Computed values

Task: estimate the LDA result for SnPb₇Se₄Te₄ in No. 6.
Answer: computed minimum direct band gap 0.325 eV

Task: estimate the HSE06 result for the (001) surface of K4InBr5 in I4/m (6.5 Å film).
Answer: computed minimum direct band gap 4.604 eV

Task: estimate the BLYP result for SrAg₂SnS₄ in No. 23 (uniaxial strain ∥ [010]: -2.4%, transverse dimensions constant).
Answer: computed minimum direct band gap 0.945 eV

Q: What does DD-r2SCANH give for ramsdellite titania (uniaxially strained by +3% along [010])?
A: The computed minimum direct band gap is 4.502 eV.
As measured, unstrained TiO2 (anatase, I41/amd) has a smallest direct gap of 3.5 eV.

Task: estimate the mBJ result for SnGe₂SeTe₂ in No. 8 (uniaxially strained by +1.5% along [010]).
Answer: computed minimum direct band gap 0.690 eV

Task: estimate the SCAN+rVV10 result for InAlWO₆ in No. 163 ((0001) biaxial strain, ε = +1%).
Answer: computed minimum direct band gap 3.181 eV

Task: estimate the LDA result for YSc₅WO₁₂ in No. 1 ((001) biaxial strain, ε = +1%).
Answer: computed minimum direct band gap 3.248 eV

Q: What does evGW@r2SCAN give for Ge₂Sb₄SeTe₇ in No. 6 (+1.12% [010]/[001] shear strain) (remark: doubtful)?
A: The computed minimum direct band gap is 0.417 eV.

Q: What does DD-RSH-CAM give for K₂PdF₃Br in No. 38?
A: The computed minimum direct band gap is 5.228 eV.

Task: estimate the GW (G₀W₀@r2SCAN) result for SnSi₅C₆ in No. 157.
Answer: computed minimum direct band gap 3.260 eV

Task: estimate the r²SCAN result for SrSeO4 in I41/a (-1.5% biaxial strain in the (001) plane).
Answer: computed minimum direct band gap 4.711 eV

Q: What does evGW@r2SCAN give for SiSn in No. 24?
A: The computed minimum direct band gap is 0.638 eV.

Task: estimate the r2SCAN+D3(BJ)-ATM+SOC result for Ca₄LaB₃O₁₀ in No. 8 (external pressure of 5 GPa).
Answer: computed minimum direct band gap 5.185 eV

Task: estimate the evGW0@r2SCAN result for SnGe2Se6 in C2/c.
Answer: computed minimum direct band gap 2.465 eV

Task: estimate the CAM-B3LYP result for C₄H₁₀N₄Te₂ in No. 2 (external pressure of 4 GPa).
Answer: computed minimum direct band gap 5.818 eV

Q: What does B3PW91 give for Al3PAsSb in C222?
A: The computed minimum direct band gap is 2.129 eV.

Q: What does CAM-B3LYP give for Ag2BiGaS4 in I-42m (on the lattice of Ag2InGaS4)?
A: The computed minimum direct band gap is 4.687 eV.

Q: What does HSE06 give for orthorhombic antiperovskite Ba₃GeO (+2.4% [001]/[100] shear strain)?
A: The computed minimum direct band gap is 0.677 eV.
Experiment gives Ba3GeO (Pnma) an optical gap of 0.58 eV (at an unstated temperature, by diffuse reflectance, on a polycrystal).

Task: estimate the HSE06 result for InGa₄Sb₅ in No. 44 (with the lattice vectors of InAl₄Sb₅).
Answer: computed minimum direct band gap 0.430 eV

Q: What does r2SCAN+D4 give for C₂I₄ in No. 14 (external pressure of 2 GPa)?
A: The computed minimum direct band gap is 2.668 eV.

Q: What does HSE06 give for Sn₂ZnCdTe₄ in No. 156 ((0001) biaxial strain, ε = -1%)?
A: The computed minimum direct band gap is 0.553 eV.

Q: What does HSE06 give for monoclinic Cu2SiS3 in Cc (+1.5% biaxial strain in the (001) plane)?
A: The computed minimum direct band gap is 2.498 eV, the hole effective mass m_h* harmonically averaged over directions is 0.853 m₀, the strain energy is 3.821 meV per atom and the mean in-plane stress σ_∥ (positive = tensile) is 2.244 GPa.
As measured, unstrained Cu2SiS3 (Cc) has a band gap of 2.56 eV (powder).

Q: What does HSE06+D3(BJ) give for NS₂O in No. 2 (external pressure of 6 GPa)?
A: The computed minimum direct band gap is 3.007 eV.

Task: estimate the r²SCAN result for GaCl₂Br in No. 12 (external pressure of 4.5 GPa).
Answer: computed minimum direct band gap 4.285 eV

Task: estimate the HSE06+D3(BJ) result for C2H6Cl5TaTe in Cmc21.
Answer: computed minimum direct band gap 2.740 eV

Task: estimate the r2SCAN+D3(BJ) result for Sc2S3 in Fddd (at 1.5 GPa).
Answer: computed minimum direct band gap 1.244 eV
Measurements on Sc2S3 (Fddd) at ambient pressure find a band gap of 2.8 eV.

Task: estimate the rSCAN result for YAgTe₂ in No. 156.
Answer: computed minimum direct band gap 1.966 eV

Task: estimate the HSE06 result for Sr₂PtTeO₆ in No. 12.
Answer: computed minimum direct band gap 3.303 eV

Q: What does optB86b-vdW give for WMo₂S₄Te₂ in No. 8?
A: The computed minimum direct band gap is 1.255 eV.

Q: What does HSE06 give for CaAl2C2 in P-3m1?
A: The computed minimum direct band gap is 2.766 eV.

Task: estimate the PBE0 result for PbZn₄S₅ in No. 119.
Answer: computed minimum direct band gap 3.065 eV

Q: What does MS2 give for palmierite-type Ba₃Nb₂O₈?
A: The computed minimum direct band gap is 5.008 eV.